Computed values

When GaZn$_{2}$Y (Cmcm, No. 63) is calculated with r2SCAN, the net spin moment is 0.0 μB/atom.

When Li substituting for Au (site 6 of 7) in Pd2Au7CuSn6 (Pm) (1 in 14) is calculated with r2SCAN, the average DOS within approximately ±0.4 eV of the Fermi level is 0.333 states/eV per atom.

We ran r2SCAN on PbZrCa$_{2}$O$_{6}$ (R3, No. 146) and found that its theoretical energy band gap is 3.0 eV.

We ran r2SCAN on Cu$_{2}$K$_{3}$O$_{4}$ (Cmcm, No. 63) (T/K = 600) and found that its median group speed of heat-carrying modes in the direction of poorest heat conduction is 2.1 km/s and its median phonon scattering time for heat-carrying modes in the direction of poorest heat conduction is 2.1 ps.

When CaBaS$_{2}$ (R-3m, No. 166) is calculated with r2SCAN+rVV10, the theoretical energy band gap is 2.4 eV.

When MgAl2GeAs4 (I-42m) is calculated with r2SCAN+rVV10, the elastic shear modulus is 36 GPa and the tensile modulus is 93 GPa.

We ran G0W0@r2SCAN on Y2Zn3 (Cmcm) and found that its hot-electron lifetime at 2 eV (G0W0) is 3.4 fs, its electron IMFP at 2 eV (G0W0) is 1.5 nm, its electron IMFP at 5 eV (G0W0) is 0.5 nm, its G0W0 hole lifetime at 2 eV is 2.0 fs and its inelastic mean free path (IMFP) of 2 eV holes from G₀W₀ is 1.1 nm.

We ran r2SCAN on RhCeSb (Pnma, No. 62) and found that its zz component of the Rh electric-field-gradient tensor in its principal axis system is 5.57 ×10²¹ V/m², its quadrupole asymmetry parameter for rhodium is 0.56, its zz component of the Sb electric-field-gradient tensor in its principal axis system is 7.16 ×10²¹ V/m², its quadrupole asymmetry parameter for antimony is 0.02, its unsigned quadrupole coupling constant (QCC) of Sb is 94.0 MHz and its highest-frequency Sb NQR line is 28.2 MHz.

We ran GFN1-xTB (tight binding) on rock-salt BP and found that its mean atomic volume is 11 Å³ per atom. In experiments on BP (F-43m), the volume is 11.77 Å³/atom (diffraction).

When Ca2AuGa5 (Cmcm) is calculated with r2SCAN, the elastic stiffness C11 is 103 GPa, the elastic stiffness C12 is 33.5 GPa, the elastic stiffness C13 is 43.9 GPa, the elastic stiffness C22 is 103 GPa, the elastic stiffness C23 is 41.7 GPa and the elastic stiffness C33 is 125 GPa.

We ran r2SCAN on SnCd3S4 (Pm) and found that its threshold energy for strong absorption (10 per micrometer) is 2.322 eV, its reflectance at 589 nm is 25.31 %, its real refractive index (589 nm) is 3.001, its optical extinction coefficient at a wavelength of 589 nm is 0.257, its real refractive index (193 nm) is 2.137 and its optical extinction coefficient at a wavelength of 193 nm is 1.642.

When PbTl$_{2}$Cl$_{2}$F$_{2}$ (I4/mmm, No. 139) is calculated with r2SCAN+rVV10, the mean atomic volume is 26 Å³ per atom.

When EuRh3Ge7 (R-3c) is calculated with r2SCAN, the formation enthalpy is -0.5 eV atom⁻¹.

When Al$_{4}$Ga$_{2}$NiLa (P4/mmm, No. 123) is calculated with r2SCAN, the density of electronic states at ε$_{F}$ is 0.18 per eV per atom.

When AlSrF$_{5}$ (C2/c, No. 15) is calculated with r2SCAN shifted to the HSE06 gap, the direct absorption onset at α = 1 μm⁻¹ is 9.67 eV, the theoretical absorption threshold measured from the band-gap energy is 0.37 eV, the direct absorption onset at α = 10 μm⁻¹ is 10.52 eV, the absorption coefficient at 589 nm from direct transitions is 0.00 per μm and the ideal solar cell efficiency η (thickness L = 0.5 μm, direct absorption) is 0.0 %.

When SnSeS (P6$_{3}$mc, No. 186) is calculated with r2SCAN+rVV10, the elastic stiffness C11 is 123 GPa, the elastic stiffness C12 is 33.5 GPa, the elastic stiffness C13 is 12.1 GPa, the elastic stiffness C33 is 28.3 GPa and the elastic stiffness C44 is 10.3 GPa.